Calculated properties

the NiF₂(110)/ZnPdF₆(123̄2) interface was studied in r²SCAN+rVV10, where its interface separation energy equals 0.91 J m-2, its shortest interfacial contact distance equals 1.94 Å and its interface dipole equals -0.30 eV.
orthorhombic zinc cadmium iodide ZnCdI₄ [P222₁] was studied in optB88-vdW, where its average electron effective mass equals 0.33 mₑ.
Within HSE06 + SOC, Si0.96875Sn0.03125/Si0.5Ge0.5 on Si0.84375Ge0.15625(110) is found to have an electron barrier from Si₀.₉₆₈₇₅Sn₀.₀₃₁₂₅ into Si₀.₅Ge₀.₅ of 0.160 eV, a hole barrier from Si₀.₉₆₈₇₅Sn₀.₀₃₁₂₅ into Si₀.₅Ge₀.₅ of -0.387 eV, a computed bandgap of Si₀.₉₆₈₇₅Sn₀.₀₃₁₂₅ of 1.030 eV and a computed bandgap of Si₀.₅Ge₀.₅ of 0.804 eV.
triclinic mercury cobalt molybdenum oxide Hg₂CoMoO₆ [P1] was studied in r²SCAN+U, where its computed bandgap equals 2.0 eV.
AlPO₄(0001) on SeO₂(100) was studied in r²SCAN+rVV10 with HSE06 band edges, where its hole barrier from AlPO₄ into SeO₂ equals 2.04 eV and its electron barrier from SeO₂ into AlPO₄ equals 4.86 eV.
Interstitial Sr in Sr2PO3N [Pnma] (in the growth that favours it most) was studied in r²SCAN with HSE06 band edges (remark: further charges may be stable), where its formation energy E_f of the defect with charge +2 for a Fermi level at the top of the valence band equals 0.32 eV, its formation energy E_f of the defect with charge +1 for a Fermi level at the top of the valence band equals 4.22 eV and its formation energy E_f of the defect with charge 0 for a Fermi level at the top of the valence band equals 8.72 eV.
NbRhPtCu [I-4m2] was studied in r²SCAN, where its Bader volume averaged over Nb sites equals 12.1 Å3, its Bader volume averaged over Rh sites equals 15.9 Å3, its Bader volume averaged over Pt sites equals 18.4 Å3 and its Bader volume averaged over Cu sites equals 11.4 Å3.
Within r²SCAN, AlB2-type tungsten diboride is found to have an average volume per atom of 9 Å3/atom. In the lab, it shows a volume of 8.03 Å³/atom (diffraction).